With DFT-r2SCAN, we obtain for HfMo3O6 (space group C2/m) a volume of 12.3 Å³/atom.
Calculations on the yttrium ruthenium arsenide YRu₄As₁₂ (space group Im3̄) with DFT-r2SCAN yield a volume of 18.2 Å³/atom.
In the lab, Rb4SnS4 (P-43n) shows a volume of 33.81 Å³/atom (294 K, diffraction). With r2SCAN+rVV10, we obtain for Rb4SnS4 (space group P-43n) a volume of 33.6 Å³/atom.
Calculations on the titanium tin oxide TiSnO₄ (space group I4̄m2) with DFT-HSE06 yield a volume of 12.5 Å³/atom.
Calculations on Sr₂Co₂In intermetallic (space group Immm) (spin-paired calculation) with r2SCAN+rVV10 yield a volume of 22.8 Å³/atom.
With DFT-r2SCAN, we obtain for TiRhPtZn intermetallic (space group I4̄m2) a volume of 14.3 Å³/atom.
With DFT-r2SCAN, we obtain for the manganese iron nitride Mn₅FeN₂ (space group Cmmm) a volume of 11.7 Å³/atom.
Calculations on the indium aluminum titanium oxide InAl₂TiO₆ (space group P1̄) with r2SCAN+U yield a volume of 11.3 Å³/atom.
Calculations on Mo₄Ag intermetallic (space group I4/m) with DFT-PBEsol yield a volume of 15.6 Å³/atom.
Calculations on a random alloy of ZrS1.744O0.256 (space group P-3m1) with r2SCAN+rVV10 yield a volume of 22.2 Å³/atom.
With r2SCAN+rVV10, we obtain for hafnium molybdate (HfMo₂O₈) (space group P3̄m1) a volume of 15.3 Å³/atom.
Experiment gives PbBiO2Cl (Cmcm) a volume of 19.49 Å³/atom (diffraction). Calculations on perite (PbBiO₂Cl) with DFT-PBE yield a volume of 20.6 Å³/atom.
With r2SCAN+rVV10, we obtain for the cesium rubidium platinum telluride CsRbPtTe₂ (space group Imm2) a volume of 36.1 Å³/atom.
With DFT-r2SCAN, we obtain for TaCrNi₆ intermetallic (space group Pmm2) a volume of 11.5 Å³/atom.
With DFT-r2SCAN, we obtain for Cu11Au7Si2 (space group Cm) a volume of 13.7 Å³/atom.
As measured, C2H7FeO8P (P21/c) has a volume of 8.67 Å³/atom (130 K, diffraction). With r2SCAN+U+rVV10, we obtain for C₂H₇FeO₈P (space group P2₁/c) a volume of 8.4 Å³/atom.
With DFT-PBEsol, we obtain for MoCu intermetallic (space group P2₁/m) a volume of 13.4 Å³/atom.
With r2SCAN+U, we obtain for beta-NaFeO2-type lithium iron dioxide a volume of 11.0 Å³/atom.
With DFT-HSE06, we obtain for Ti5WIn2 (space group I4/mmm) a volume of 17.6 Å³/atom.
Calculations on CaInBi₂ intermetallic (space group P4/mmm) with r2SCAN+rVV10 yield a volume of 29.9 Å³/atom.
With DFT-HSE06, we obtain for Ba₂Li₆In intermetallic (space group P3̄m1) ([0001] axis strained uniaxially by +3%) a volume of 29.7 Å³/atom.
With r2SCAN+rVV10, we obtain for ZnPSe₂S (space group P1̄) a volume of 21.8 Å³/atom.
With DFT-r2SCAN, we obtain for the niobium cobalt germanide Nb₅Co₄Ge (space group C2/m) a volume of 14.6 Å³/atom.
With r2SCAN+U, we obtain for SrSmFeO4 (space group Aem2) a volume of 13.2 Å³/atom.